{"compound": "Cs₂SnIBr₃", "space_group": "I4mm", "method": "r²SCAN+rVV10", "E_above_hull [meV/atom]": 12, "energy of cohesion [eV per atom]": 3.04, "crystal density [g/cc]": 4.08, "formation energy per atom including spin-orbit coupling [eV per atom]": -1.470}
{"compound": "Ra2ScPaO6", "space_group": "Fm-3m", "method": "DFT (r2SCAN)", "E_above_hull [meV/atom]": 0.0, "energy of cohesion [eV per atom]": 6.63, "crystal density [g/cc]": 8.49, "formation energy per atom including spin-orbit coupling [eV per atom]": -3.599}
{"compound": "Na₃Ca₂PaO₆", "space_group": "C2/m", "method": "DFT (r2SCAN)", "E_above_hull [meV/atom]": 0.0, "energy of cohesion [eV per atom]": 5.48, "crystal density [g/cc]": 4.72, "formation energy per atom including spin-orbit coupling [eV per atom]": -2.925}
{"compound": "melilite-type Sr₂CoGe₂O₇", "method": "r²SCAN+U", "remark": "One compound that might be among its lowest competing phases, Co29Ge13O56 (from the Materials Project, space group R3, with 98 atoms in its primitive cell), went uncalculated, so the energy above the hull may be too low", "E_above_hull [meV/atom]": 0.0}
{"compound": "OsC₃O₃Cl₂", "space_group": "C2/m", "method": "r²SCAN+rVV10", "E_above_hull [meV/atom]": 29, "energy of cohesion [eV per atom]": 5.64, "crystal density [g/cc]": 3.58, "formation energy per atom including spin-orbit coupling [eV per atom]": -0.871}
{"compound": "CeNF", "space_group": "R3̄m", "method": "DFT (r2SCAN)", "E_above_hull [meV/atom]": 17, "energy of cohesion [eV per atom]": 6.04, "crystal density [g/cc]": 6.64}
{"compound": "AuP₁₀", "space_group": "P1̄", "method": "r²SCAN+rVV10", "E_above_hull [meV/atom]": 8, "energy of cohesion [eV per atom]": 3.60, "crystal density [g/cc]": 3.59, "formation energy per atom including spin-orbit coupling [eV per atom]": -0.029}
{"compound": "Cs₂MgVF₆", "space_group": "Fm3̄m", "method": "r²SCAN+U", "E_above_hull [meV/atom]": 26, "crystal density [g/cc]": 4.98}
{"compound": "Cs₂TaNiS₄", "space_group": "Fddd", "method": "r²SCAN+rVV10", "E_above_hull [meV/atom]": 9, "energy of cohesion [eV per atom]": 4.67, "crystal density [g/cc]": 4.45, "formation energy per atom including spin-orbit coupling [eV per atom]": -1.277}
{"compound": "Li₂(SH)(SeH)", "space_group": "Pm", "method": "DFT (r2SCAN)", "E_above_hull [meV/atom]": 2, "energy of cohesion [eV per atom]": 3.02, "crystal density [g/cc]": 2.06}
{"compound": "aluminum phosphite (Al₂(HPO₃)₃)", "space_group": "P6₃/m", "method": "DFT (r2SCAN)", "E_above_hull [meV/atom]": 0.0, "energy of cohesion [eV per atom]": 5.17, "crystal density [g/cc]": 2.56}
{"compound": "cryolite-type sodium yttrium chloride", "method": "r²SCAN+rVV10", "E_above_hull [meV/atom]": 5, "energy of cohesion [eV per atom]": 3.93, "crystal density [g/cc]": 2.53}